First-principles data

DD-RSH-CAM with spin-orbit coupling gives wurtzite-derived Zn2PN3 a calculated E_gap of 5.0 eV. Experimentally, it has a band gap of 3.7 eV (powder, diffuse reflectance).
r2SCAN predicts that MAX-phase GaTi2N has a Fermi-level DOS projected onto Ti 3d orbitals (per eV per Ti atom) of 0.70, a Fermi-level DOS projected onto Ga 4s orbitals (per eV per Ga atom) of 0.007, a Fermi-level DOS projected onto Ga 4p orbitals (per eV per Ga atom) of 0.14 and a Fermi-level DOS projected onto N 2p orbitals (per eV per N atom) of 0.033.
PBEsol predicts that zinc-blende InP (F-43m) (+2% biaxial strain in the (110) plane, other dimensions held) has a min. optical phonon freq. at Γ (imag. as negative) of 276.7 1/cm.
r2SCAN+U+rVV10 predicts that CoCu2Br4 (I-42m) has a nearest-neighbour Co–Br distance of 2.42 Å and a nearest-neighbour Cu–Br distance of 2.43 Å.
r2SCAN+rVV10 predicts that YLaBa2Se4 (P2/m) has a N(EF) of 0.40 per eV per atom.
r2SCAN gives Pt2Pd6Nb (C2/m) an ωp of 4.16 eV, an RMS Fermi velocity of 3.88 ×10⁵ m/s, a ρ0λ product of 12.3 ×10⁻¹⁶ Ω m², a lowest plasma frequency ωp of 3.62 eV, a plasma frequency along the direction where it is highest of 4.59 eV and a ρλ product along the best axis of 10.6 ×10⁻¹⁶ Ω m².
r2SCAN predicts that InGa3O6 (P-1) (at 300 K) has a κL along a of 15 W m⁻¹ K⁻¹, a κL along b of 9.5 W m⁻¹ K⁻¹ and a LTC along the c-axis of 12 W m⁻¹ K⁻¹.
r2SCAN gives La2O4 (C2/m) (T = 300 K) a percentage ratio of third-order to harmonic forces under classical thermal sampling of 18, a four-phonon percentage of the total scattering rate of heat-carrying phonons of 5 and a coherences' conductivity κC as a percentage of total lattice thermal conductivity of 2.